AlMg5Y6 in Cmmm was studied in DFT-r2SCAN (remark: metallic, and in good metals electrons carry most of the heat), where its ratio of bulk modulus to shear modulus equals 1.56, its P-wave velocity VP equals 5.00 km/s, its shear sound velocity equals 2.94 km/s, its average acoustic velocity equals 3.26 km/s, its Debye temp. equals 324 K and its minimum phonon thermal conductivity equals 0.67 W m⁻¹ K⁻¹.
the tetrachlorodiphosphine(011) surface in P-1 was studied in r²SCAN+rVV10, where its specific surface energy equals 0.11 J/m2.
Sr2CuInO3S in P4/nmm was studied in DFT-PBEsol, where its atomic volume equals 15.9 Å3/atom.
Ca3CrN3 in Cmcm was studied in DFT-r2SCAN, where its electron density-of-states effective mass equals 1.0 m_0, its effective density of states in the conduction band at 300 K equals 2.7e+19 per cm³, its spacing of the two lowest conduction bands in the spin channel of the CBM equals 0.64 eV, its hole effective mass mp* equals 5.1 m_0, its DOS effective mass m*_DOS (holes) equals 7.4 m_0 and its effective density of states for holes at T = 300 K equals 5.1e+20 per cm³.
Cu on Li's site in Li4SeO5 in C2/c (site 8f at 0.11 0.17 0.44) was studied in r²SCAN with HSE06 band edges, where its E_ZPL (hole capture, initial charge 0) equals 2.51 eV, its reorganisation energy λ for hole capture by a centre of charge 0 equals 0.89 eV, its mean phonon energy Eph for capture of a hole by the 0 charge state equals 65 meV, its Huang–Rhys factor (lower bound) for hole capture in the 0 charge state equals 13.7, its ΔEb (classical, nonradiative hole capture, q = 0) equals 0.73 eV and its peak photon energy emitted if hole capture by the 0 charge state is radiative equals 1.62 eV.
Rh4La5Si10 in P4/mbm was studied in DFT-r2SCAN, where its ρλ product along the least favorable axis equals 39.6 ×10⁻¹⁶ Ω m².
Ga2Al2As3Sb in C2 was studied in DFT-HSE06, where its calculated band gap equals 1.52 eV.
Within DFT-r2SCAN, AuAgMg2 in P4/mmm is found to have a shear modulus μ of 32.1 GPa, a Young's modulus E of 84.9 GPa, a Poisson coefficient of 0.32, a theoretical density of 8.26 g/cm³, a bulk modulus under hydrostatic loading of 80.3 GPa and a Ranganathan–Ostoja-Starzewski anisotropy index of 2.7.
Within r²SCAN+U, CoCu2YBa2O7 in Pmmm is found to have an atomic volume of 13.4 Å3/atom.
CsPtHF6 in C2 was studied in DFT-r2SCAN, where its me* along c equals 2.8 m_0 and its electron effective mass along b equals 33 m_0.
Within DFT-r2SCAN, FeMnLa3S7 in P6_3 is found to have a 298 K rms displacement ⟨u_c²⟩^(1/2) of sulfur atoms of 0.101 Å and an rms displacement of S perpendicular to c at 298 K of 0.095 Å.
Within DFT-r2SCAN, Al5BeRh6 in P4/mmm is found to have a theoretical density of 8.24 g/cm³, an energy relative to competing phases of -5 meV per atom, a cohesive energy of 5.63 eV atom⁻¹ and a DOS at EF of 0.15 per eV per atom.
C16H28N2NiO10S4 in P-1 was studied in DFT-r2SCAN, where its Eg (r2SCAN, no SOC) equals 0.98 eV.
Ru7Ba2O18 in P-1 was studied in DFT-r2SCAN, where its hole mass mh at 10° off the b-axis equals 7.4 m_0, its hole mass 11° off the bc-plane normal equals 13 m_0 and its hole mass 10° off the ab-plane normal equals 22 m_0.
Zn2Mg3Se2Te3 in R3m was studied in LMBJ, where its calculated lowest direct band-gap energy E_dir equals 2.163 eV.
Within DFT-r2SCAN, Cu5Pd4Ge in P-1 is found to have a volume-normalised absorption cross-section of a small spherical particle in water over 400–700 nm of 20 μm²/μm³ and a volume-normalised absorption cross-section of a small spherical particle in water over 700–1350 nm of 4.5 μm²/μm³.
Sn6Ba2Li in P-3m1 was studied in DFT-r2SCAN, where its phonon-limited resistivity at 300 K along the most conductive direction (r2SCAN) equals 39.13 μΩ-cm, its ρ_max/ρ_min over crystal directions in r2SCAN equals 5.13, its electrical resistivity due to phonon scattering at 77 K, calculated with Ziman's formula and the r2SCAN functional equals 12.13 μΩ-cm, its phonon-limited (1/ρ)(dρ/dT) at T = 300 K from r2SCAN equals 0.340 % per K, its r2SCAN Drude scattering time τ at 300 K equals 4.6 fs and its Drude plasma frequency calculated with r2SCAN equals 4.46 eV.
RbTlO2 in R-3m (at 300 K) was studied in DFT-r2SCAN, where its Λ_median of heat-carrying phonons equals 10 nm, its median group velocity vg of the heat carriers equals 2.0 km/s and its thermal-conductivity-weighted median phonon lifetime equals 5.2 ps.
Within DFT-r2SCAN, CuCsP2S6 in I4/mcm is found to have a formation energy from the elements of -0.52 eV atom⁻¹.
Within r²SCAN+rVV10, Dy5GeSe4 in I4/m is found to have a shear modulus μ of 50 GPa and a Young's modulus E of 126 GPa.
La2Ir4CuSi3 in P-4m2 was studied in DFT-r2SCAN, where its plasma frequency equals 3.26 eV, its root-mean-square Fermi velocity equals 3.69 ×10⁵ m/s, its electrical resistivity times electron MFP equals 18.6 ×10⁻¹⁶ Ω m², its lowest Drude plasma frequency equals 2.02 eV, its maximum Drude plasma frequency equals 3.72 eV and its resistivity × MFP along the best axis equals 14.8 ×10⁻¹⁶ Ω m².
Within DFT-r2SCAN, manganese thiochromite in C2/m is found to have an atomic volume of 17.4 Å3/atom. Experimentally, MnCr2S4 (Fd-3m) has a volume of 18.45 Å³/atom (diffraction).
elpasolite GaKCs2F6 was studied in DFT-r2SCAN, where its mean Cs Bader volume equals 33.2 Å^3, its mean K Bader volume equals 18.0 Å^3, its mean Ga Bader volume equals 6.5 Å^3 and its mean F Bader volume equals 15.0 Å^3.
C on Sb's site in In3AlSb4 in I-42m was studied in r²SCAN+rVV10 with HSE06 band edges, where its (−1/0) charge transition level above the VBM equals 0.02 eV and its (−1/0) charge transition level below the CBM equals 0.81 eV.
Within r²SCAN+rVV10, C17H15BrOS in P2_1 is found to have a mean C Bader volume of 10.4 Å^3, a mean H Bader volume of 6.6 Å^3, a mean O Bader volume of 13.8 Å^3, a mean S Bader volume of 25.5 Å^3 and a mean Br Bader volume of 34.4 Å^3.
amorphous Hf28La26Si23Ta23 oxide was studied in r²SCAN with HSE06's shift (remark: a learned potential made the glass), where its calculated Tauc optical gap equals 5.207 eV and its index of refraction at 633 nm equals 1.958.
Cs3RbO8 in C2 was studied in DFT (LDA), where its near-Fermi-level density of states (DOS, window half-width ≈ 0.4 eV) equals 1.281 states/eV per atom.
Within BEEF-vdW, a bromine-for-sulfur substitution (site 6 of 7) in ordered WS1.75Te0.25 in Pm (sublattice concentration 1/28) is found to have a calculated widest band gap in the vicinity of the Fermi level of 0.721 eV and a calculated HOMO-LUMO gap of 0.000 eV.
A two-dimensional crystal of Sn3Ge2S5Se5 in Cm (N = 2 layers) was studied in rVV10, where its cleaving energy equals 0.41 J/m2.
Within DFT-r2SCAN, the MgTb2(101) surface in I4/mmm is found to have a specific surface energy of 1.02 J/m2.
IrY4Te3 in Cmmm was studied in r²SCAN+rVV10 (remark: metallic, and in good metals electrons carry most of the heat), where its ratio of bulk modulus to shear modulus equals 1.94, its P-wave velocity VP equals 3.97 km/s, its shear sound velocity equals 2.19 km/s, its average acoustic velocity equals 2.45 km/s, its Debye temp. equals 239 K and its minimum phonon thermal conductivity equals 0.50 W m⁻¹ K⁻¹.
ZnBa2As2 in Cmc2_1 was studied in r²SCAN+rVV10, where its elastic modulus c11 equals 91.7 GPa, its elastic modulus c12 equals 25.2 GPa, its elastic modulus c13 equals 20.4 GPa, its elastic modulus c22 equals 47.6 GPa, its elastic modulus c23 equals 28.1 GPa and its elastic modulus c33 equals 46.1 GPa.